Simulation summary

| Compound | Space group | Method | Calculated smallest valence-to-conduction band separation at the same k-point [eV] | measured |
|---|---|---|---|---|
| C6H10Cl2N2O | P-1 | r2SCAN+rVV10 | 3.80 | - |
| BaAl2O7B2 | No. 155 | r²SCAN | 5.32 | optical gap 6.19 eV |